Computed values

Q: What does GGA-PBEsol give for V4Pd4AgAu3 (C2) (+1% biaxial strain in the (001) plane, other dimensions held) (remark: doubtful)?
A: The net magnetic moment is 0.0 μB/atom.

Q: What does r²SCAN give for Ca$_{5}$Sb$_{2}$Te$_{2}$ (Cmce)?
A: The density is 4.09 g/cm³, the energy above competing phases is 29 meV/atom and the cohesive energy is 3.74 eV/atom.

Experimentally, LiBaF3 (Pm-3m) has a Debye temperature of 417.9 K (single crystal, 293 K, from elastic constants, from Hill average velocities, ultrasonic pulse).
Task: estimate the r²SCAN result for LiBaF3 (Pm-3m).
Answer: highest phonon frequency 501 cm-1, highest longitudinal phonon frequency at gamma 501 cm-1, mean phonon frequency 245 cm-1, Debye temperature of the mean phonon frequency 470 K, widest phonon gap 0 cm-1 and zero point energy 45.6 meV/atom

Task: estimate the r2SCAN+U result for CaLaCrVO6 (Pc).
Answer: energy above hull 11 meV/atom and density 5.55 g/cm³

Q: What does r2SCAN+U give for Bi5CoFe4O15 (P1)?
A: The energy above hull is 16 meV/atom, the density is 7.71 g/cm³ and the formation energy with spin-orbit coupling is -1.385 eV/atom.

Task: estimate the r²SCAN result for SrAl$_{2}$S$_{4}$ (Cccm) (at a temperature of 600 K).
Answer: frequency below which heat is carried (50%) 86 cm-1 and frequency below which heat is carried (90%) 272 cm-1

Task: estimate the HSE result for Ir$_{2}$CoCuAl$_{4}$ (C222).
Answer: net magnetic moment 0.2 μB/atom

Task: estimate the r²SCAN result for Y$_{4}$ScS$_{5}$ (I4/mmm).
Answer: absorption of a small sphere in water (400 to 700 nm) 66 μm²/μm³ and absorption of a small sphere in water (700 to 1350 nm) 2.4 μm²/μm³

Experimentally, K2PtI6 (Fm-3m) has a density of 4.963 g/cm³ (298 K).
Q: What does r2SCAN+rVV10 give for K$_{2}$PtI$_{6}$ (P4/mnc)?
A: The energy above hull is 0.0 meV/atom, the cohesive energy is 2.73 eV/atom, the density is 5.16 g/cm³ and the formation energy with spin-orbit coupling is -0.859 eV/atom.

As measured, TlPO4 (Cmcm) has a volume of 12.73 Å³/atom (diffraction).
Q: What does r²SCAN give for CrVO4-type TlPO$_{4}$?
A: The volume is 13 Å³/atom.

Task: estimate the r2SCAN+rVV10 result for Ba$_{3}$SnTe$_{4}$ (P4/mmm).
Answer: bulk modulus 34 GPa

Q: What does r2SCAN+rVV10 give for Pnma PtSi(101) on R-3m CsICl2(11-20) (remark: this method failed a lab check: work of separation)?
A: The work of separation is 1.12 J/m².

Task: estimate the HSE result for Rb$_{2}$VCl$_{3}$F (Immm).
Answer: calculated least direct gap 4.04 eV

Task: estimate the HSE result for Te2I2Br2 (P1).
Answer: calculated least direct gap 1.85 eV, calculated band gap with spin-orbit coupling 1.55 eV and calculated least direct gap with spin-orbit coupling 1.71 eV

Task: estimate the HSE06+SOC result for electrons in La2Ti2O7 (Cmc21).
Answer: Seebeck coefficient at 900 K (doping 1e+18 per cm³) -724 μV/K, Seebeck coefficient at 900 K (doping 1e+19 per cm³) -526 μV/K, Seebeck coefficient at 900 K (doping 1e+20 per cm³) -330 μV/K and Seebeck coefficient at 900 K (doping 1e+21 per cm³) -150 μV/K

Task: estimate the r2SCAN+U result for GaVO$_{3}$ (Cmcm).
Answer: volume 10 Å³/atom

In experiments on ZrNiSn (F-43m), the band gap is 0.66 eV (half-Heusler, single crystal, ARPES).
Q: What does HSE give for ZrNiSn half-Heusler?
A: The calculated band gap is 0.6 eV.

Q: What does r2SCAN+U give for V6O11 (Cmcm)?
A: The net magnetic moment is 0.5 μB/atom.

Task: estimate the HSE result for K$_{3}$In(IO$_{3}$)$_{6}$ (P-1).
Answer: calculated least direct gap 4.76 eV, calculated band gap with spin-orbit coupling 4.64 eV and calculated least direct gap with spin-orbit coupling 4.72 eV

Q: What does r2SCAN+rVV10 give for NiAs(10-10) (P6$_{3}$/mmc)/BaS(100) (Fm-3m) (remark: this method failed a lab check: work of separation)?
A: The work of separation is 0.503 J/m².

Q: What does r2SCAN+D4 give for HgGa2Se2 (R-3m)?
A: The density is 6.18 g/cm³ and the energy above competing phases is 41 meV/atom.

Task: estimate the r2SCAN with HSE06 band edges result for Ti vacancy in baddeleyite-type TiO2 (P21/c) (remark: further charges may be stable).
Answer: unpaired electrons (charge +2) 0.00, unpaired electrons (charge +1) 1, unpaired electrons (charge 0) 0.00 and unpaired electrons (charge -4) 0.00

Task: estimate the r²SCAN result for Zr$_{6}$Ru$_{5}$Pt (Immm).
Answer: colour CIELAB (L*) 74, colour CIELAB (a*) 4, colour CIELAB (b*) 1 and colour CIELAB (C*) 4

Task: estimate the HSE06+D3(BJ) result for KrF$_{3}$ (P2$_{1}$/c) (pressure: 1.5 GPa).
Answer: calculated smallest direct gap 4.914 eV